Formula	Space group	Case	Functional	Remark	Result	observed
ordered Rb0.25K0.5Na0.25Cl	Cmcm	-	r2SCAN+rVV10	-	calculated band gap 5.4 eV	-
δ-GeS2	I41/acd	As incorporated on the Ge sublattice (AsGe)	r2SCAN+rVV10 with HSE06 band edges	-	zero phonon line (hole capture at charge 0) 1.71 eV; relaxation energy (hole capture at charge 0) 0.65 eV; mean phonon energy (hole capture at charge 0) 30 meV; lower bound on the Huang Rhys factor (hole capture at charge 0) 21.7; classical barrier to nonradiative capture (hole capture at charge 0) 0.43 eV; emission peak if radiative (hole capture at charge 0) 1.06 eV	-
VW2Mo	P4/mmm	-	r2SCAN	-	volume 15 Å³/atom	-
BaIn2Si3O10	P21/m	-	r2SCAN	-	isochoric specific heat at 298 K 0.447 J/(g K)	-
Ho4AlSe2(023) surface	Cmcm	-	r2SCAN+rVV10	-	work function 3.3 eV	-
MgZrN2	I41/amd	-	perturbation theory (r2SCAN)	-	electronic permittivity, as AMSET was given it 8.0	-
Sc3VO6	R-3	-	r2SCAN+U	-	percent change of axes for 1 percent of volume (a) 0.31; percent change of axes for 1 percent of volume (c) 0.39	-
Pb5Si8C	R3m	-	PBEsol	-	density of states within about 0.4 eV of the Fermi level 0.430 states/eV per atom	-
Sr2Pt4In3Bi	P-4m2	-	r2SCAN	-	absorption of a small sphere in water (400 to 700 nm) 29 μm²/μm³; absorption of a small sphere in water (700 to 1350 nm) 3.8 μm²/μm³	-
r-TiAl2	-	-	OFR2	-	density 3.62 g/cm³; states at Fermi level 0.34 per eV per atom	density 3.512 g/cm³ (X-ray density)
Co2Ni6Ir	C2/m	-	r2SCAN	-	states at the Fermi level 0.86 per eV per atom	-
AgInTeSe	R3m	-	r2SCAN+rVV10	-	nearest neighbours (Ag–Te) 2.68 Å; nearest neighbours (Ag–Se) 2.71 Å; nearest neighbours (In–Te) 2.73 Å	-
ScI3	R-3	600 K	r2SCAN+rVV10	-	frequency below which heat is carried in 100 nm grains (50%) 32 cm-1; frequency below which heat is carried in 100 nm grains (90%) 79 cm-1	-
Na2BeH4	Pnma	-	r2SCAN	-	nearest neighbours (Be–H) 1.42 Å; nearest neighbours (Na–H) 2.29 Å	-
Zn2SiO4-II	-	-	HSE06	-	calculated band gap 4.7 eV	Zn2SiO4 (willemite, R-3): band gap 5.4 eV
Sc2Zn2Ga3	Cmcm	-	r2SCAN	-	absorption of a small sphere in water (400 to 700 nm) 13 μm²/μm³; absorption of a small sphere in water (700 to 1350 nm) 4.2 μm²/μm³	-
Rb4I3BrF4	Amm2	uniaxial strain ε = +1% along [001]	r2SCAN	-	longest distance from F to its first shell of neighbours 2.941 Å; mean transverse strain -0.272 %	-
scheelite-type CaWO4	-	Li incorporated on the Ca sublattice (LiCa)	HSE06	further charges may be stable	transition level above valence band (+1/-1) 0.84 eV; transition level below conduction band (+1/-1) 4.85 eV	-
CrS2	R3m	300 K	r2SCAN+rVV10	-	frequency below which heat is carried in 100 nm grains (50%) 135 cm-1; frequency below which heat is carried in 100 nm grains (90%) 214 cm-1	-
WGe2(100) surface	Pnma	top layer Ge, then Ge and 2 W	r2SCAN	-	outer atoms move out from slab middle (Ge) -0.12 Å	-
Ta	Pm-3n	-	r2SCAN	-	unscreened plasma energy of free electrons 2.55 eV; lowest plasmon 21.75 eV; plasmonic quality −ε1/ε2 at 633 nm 0.21; sunlight absorbed by an opaque piece 37 %; daylight through a 10 nm film 20 %; mean interband ε2 from 800 to 2500 nm 62	Ta (Im-3m): plasma energy 7.2 eV (295 K, Drude fit)
Zr2FeGa3	P63/mmc	-	r2SCAN	-	magnetic moment 0.0 μB/atom	-
RbAg3ZrSe4	P-43m	-	r2SCAN+rVV10	-	mean Bader basin volume (Rb) 30.1 Å³; mean Bader basin volume (Ag) 26.7 Å³; mean Bader basin volume (Zr) 14.8 Å³; mean Bader basin volume (Se) 37.1 Å³	-
KNa2BO3	Pmmn	at 300 K	r2SCAN	-	median free path (heat carriers) 7.3 nm; median speed (heat carriers) 2.8 km/s; median lifetime (heat carriers) 2.3 ps	-